Fr3GaO3 [C2/m] was studied in r2SCAN+rVV10 shifted to the HSE06 gap, where its direct absorption onset at α = 1 μm⁻¹ equals 3.86 eV, its calculated energy difference ΔE (absorption onset minus band gap) equals 0.33 eV, its direct absorption onset at α = 10 μm⁻¹ equals 4.71 eV, its direct absorption coefficient at 589 nm equals 0.00 per μm and its η<sub>max</sub> of an ideal 0.5 μm thick solar cell (direct transitions only) equals 0.2 %.
monoclinic La-Ir-In compound La<sub>6</sub>Ir<sub>3</sub>In [P2<sub>1</sub>/m] was studied in DFT-r2SCAN, where its number of electrons in occupied 5s states per In atom equals 1.3, its normalized first moment of the occupied In 5s projected density of states about E<sub>F</sub> equals -5.20 eV, its number of electrons in occupied 5p states per In atom equals 2.2 and its normalized first moment of the occupied In 5p projected density of states about E<sub>F</sub> equals -1.00 eV.
Ni2PdTiO6 [R3] was studied in r2SCAN+U and HSE06, where its highest electromechanical coupling k² in the thickness-shear mode equals 6.5 %, its maximum e<sub>31</sub>,f equals 1.27 C/m2 and its max. energy harvesting FoM equals 7.5 GPa.
B<sub>0.6</sub>Al<sub>0.4</sub>O<sub>1.5</sub>/1L WSe<sub>2</sub> was studied in r2SCAN with hybrid band edges (remark: a learned potential made the glass; this method failed its lab check), where its conduction band offset (B<sub>0.6</sub>Al<sub>0.4</sub>O<sub>1.5</sub> minus WSe<sub>2</sub>) equals 2.21 eV and its valence band offset (barrier for holes from WSe<sub>2</sub> into B<sub>0.6</sub>Al<sub>0.4</sub>O<sub>1.5</sub>) equals 4.847 eV.
HfZrCo4B4 [P4/mmm] was studied in DFT-r2SCAN, where its mean Bader basin volume V<sub>Bader</sub> of Hf equals 11.5 Å^3, its mean Bader basin volume V<sub>Bader</sub> of Zr equals 11.7 Å^3, its mean Bader basin volume V<sub>Bader</sub> of Co equals 10.5 Å^3 and its mean Bader basin volume V<sub>Bader</sub> of B equals 9.0 Å^3.
tetragonal Ti-Co-Ag compound Ti<sub>3</sub>Co<sub>2</sub>Ag [P4/mmm] was studied in DFT-r2SCAN, where its average imaginary part of the interband relative permittivity (800–2500 nm) equals 36.
Within DFT-r2SCAN, orthorhombic NbReSi (niobium rhenium silicide) [Ima2] is found to have a reflectivity (450 nm) of 54 %, a reflectivity (550 nm) of 57 %, a reflectivity (633 nm) of 55 % and a reflectivity (650 nm) of 54 %.
tetragonal Zn<sub>2</sub>SiSe<sub>4</sub> [I-42m] was studied in DFT-r2SCAN, where its highest electromechanical coupling k² in the thickness-shear mode equals 0.2 %, its maximum e<sub>31</sub>,f equals 0.11 C/m2 and its max. energy harvesting FoM equals 0.14 GPa.
monoclinic Ge<sub>2</sub>P<sub>2</sub>S<sub>6</sub> [P2<sub>1</sub>/c] (at 600 K) was studied in DFT-r2SCAN, where its lattice contribution to the thermal conductivity along a within one grain of size 100 nm equals 1.2 W/(m K), its single-grain lattice thermal conductivity κ<sub>l</sub> (b axis, 100 nm grain) equals 0.47 W/(m K) and its lattice thermal conductivity along the c axis within a single 100 nm grain equals 0.79 W/(m K).
SrHgAsI [R-3m] was studied in rVV10, where its formation energy from the elements equals -1.00 eV atom⁻¹.
Within r2SCAN+rVV10, monoclinic C<sub>4</sub>H<sub>12</sub>N<sub>2</sub>S<sub>2</sub>Zn [C2/c] is found to have a mean Bader charge on nitrogen atoms of -1.17 e, a mean Bader charge on hydrogen atoms of 0.16 e, a mean Bader charge on zinc atoms of 1.02 e, a mean Bader charge on carbon atoms of 0.14 e and a mean Bader charge on sulfur atoms of -0.55 e.
Within r2SCAN+rVV10, harmonic, tetragonal CuNbF<sub>6</sub> (copper niobium fluoride) [P4<sub>2</sub>/mcm] is found to have a lowest Γ-point optical phonon frequency (r2SCAN, negative if imaginary) of -38 cm⁻¹, a maximum Γ-point phonon frequency ω<sub>max</sub> (r²SCAN, no non-analytic term correction) of 637 cm⁻¹, a r2SCAN minimum phonon frequency ω<sub>min</sub> over cell-doubling modes (< 0 if imaginary) of -49 cm⁻¹, a frequency of the most unstable phonon mode from r2SCAN (negative, or 0 if all modes are stable) of -49 cm⁻¹ and a max. phonon freq. (r2SCAN) of 684 cm⁻¹.
Within DFT-r2SCAN, Pd5AgP [P4/mmm] is found to have a ħΩ_p of 5.0 eV, a r.m.s. band velocity at the Fermi level of 0.62 ×10⁶ m/s, a D(E<sub>F</sub>) including both spins of 0.38 per eV per atom, an EPC constant λ of 0.21, an electron–phonon transport coupling constant λ<sub>tr</sub> of 0.21 and a phonon energy at which the cumulative transport electron-phonon coupling reaches half its total of 14 meV.
tetragonal Np-Fe-Rh compound NpFeRh<sub>2</sub> [P4/mmm] was studied in DFT-r2SCAN, where its DOS at E<sub>F</sub> with SOC equals 0.94 per eV per atom.
Within PET-OMat-S (machine-learned potential), Ta5Fe [P4/mmm] (-1.2% biaxial strain in the (100) plane) is found to have a lowest zone-center optical phonon frequency (negative if imaginary) of 53.63 cm⁻¹.
A nitrogen-for-oxygen substitution in cubic Mg<sub>6</sub>GeO<sub>8</sub> [Fm-3m] (site 24e at 0.23 0 0) was studied in r2SCAN with HSE06 band edges, where its number of unpaired electrons per defect of charge +2 equals 3, its number of unpaired electrons per defect of charge +1 equals 2, its number of unpaired electrons per defect of charge 0 equals 1 and its number of unpaired electrons per defect of charge -1 equals 0.00.
Within vdW-DF-cx, BaNiO3-type barium titanium selenide (remark: doubtful) is found to have an electronic density of states near the Fermi level (within about 0.2 eV) of 0.362 states/eV per atom.
Within r2SCAN+rVV10, Fm-3m NbN(100) on I-42d AgAlSe2(101) is found to have a shortest film–substrate distance of 1.86 angstrom and an interfacial dipole of -1.42 eV.
Within DFT-r2SCAN, monoclinic HfZrTiNi<sub>2</sub>Pd<sub>2</sub>As<sub>4</sub> [Pm] is found to have a formation energy from the elements of -0.81 eV atom⁻¹.
Within r2SCAN shifted to the HSE06 gap, orthorhombic BaCaSn<sub>2</sub>O<sub>6</sub> (barium calcium tin oxide) [Pmc2<sub>1</sub>] is found to have a refractive index n<sub>a</sub> at 589 nm of 2.02, a real part of the refractive index for E ∥ b at 589 nm of 2.02 and a refractive index n in the crystallographic c direction at λ = 589 nm of 2.01.
Measurements on InSb (P63mc) find a = 4.571, c = 7.522 Å (nanostructure, X-ray diffraction). Measurements on InSb (zincblende, F-43m) find a density of 5.8 g/cm³ (300 K). Within DFT-r2SCAN, wurtzite indium monoantimonide [P6<sub>3</sub>mc] is found to have a unit-cell edge length a of 4.623 angstrom, a c-axis length of 7.610 angstrom, a density ρ of 5.578 g/cm³, a mean NN distance of 2.836 angstrom, a shortest In nearest-neighbour distance of 2.836 angstrom and a d<sub>max</sub> from In to its first coordination shell of 2.846 angstrom.
Within r2SCAN shifted to the HSE06 gap, rhombohedral Na<sub>3</sub>TeO<sub>3</sub>F<sub>3</sub> [R3] is found to have a static refractive index n(0) of 1.56, an electronic contribution to the dielectric constant of 2.43, a RI at 589 nm of 1.58, a Δn (long-wavelength limit) of 0.025, an optical birefringence at 589 nm of 0.026 and a reciprocal dispersive power of 41.
Within Hartree-Fock, KLa2NbO6 [C2/m] (+3% biaxial strain in the (010) plane) is found to have a volume of 17.3 Å^3/atom.
Within r2SCAN+rVV10, Sr2CaAs2 [Ibam] is found to have a density ρ of 3.82 g/cm³, an energy above the lowest-energy combination of other phases of 56 meV/atom and a cohesive energy of the solid of 3.77 eV atom⁻¹.
triclinic Nb-W-Ru-Ni compound NbWRuNi [P-1] was studied in SevenNet-l3i5 (machine-learned potential), where its maximum zone-centre vibrational frequency of the computational cell equals 199.2 cm⁻¹.
Within mBEEF, tetragonal Na<sub>3</sub>CuCl<sub>4</sub> (sodium copper chloride) [I-42m] is found to have a volume of 26.2 Å^3/atom.
Within r2SCAN+D4, triclinic C<sub>6</sub>H<sub>5</sub>IN<sub>2</sub> [P-1] (remark: without LO-TO splitting) is found to have a top zone-centre optical mode of 3222 cm⁻¹.
Within DFT-r2SCAN, tetragonal Fe-Ni-Ga compound FeNi<sub>9</sub>Ga<sub>2</sub> [P4/mmm] is found to have a spectral width of the hyperbolic regime of 0.00 eV and an average imaginary part of the interband relative permittivity (800–2500 nm) of 59.
Recoil-free γ-ray resonance absorption by neptunium-237 in rhombohedral K<sub>3</sub>NpPu<sub>3</sub>S<sub>8</sub> (potassium neptunium plutonium sulfide) [R-3m] was studied in r2SCAN+rVV10, where its Np isomer shift relative to NpAl<sub>2</sub> equals 2 mm/s.
Within DFT-r2SCAN, rhombohedral In-Sn compound In<sub>2</sub>Sn [R-3m] is found to have an ε<sub>1</sub> at 633 nm of -40 and an ε<sub>2</sub> at 633 nm of 29.
Within DFT-PBEsol, orthorhombic bismuth diselenide [Ibam] is found to have a formation energy from the elements of -0.13 eV atom⁻¹.
cubic Sc-Mg-Co compound ScMgCo<sub>4</sub> [F-43m] was studied in DFT-r2SCAN, where its Sc magnetic moment equals -0.42 μB, its Mg magnetic moment equals -0.10 μB and its Co magnetic moment equals 1.75 μB.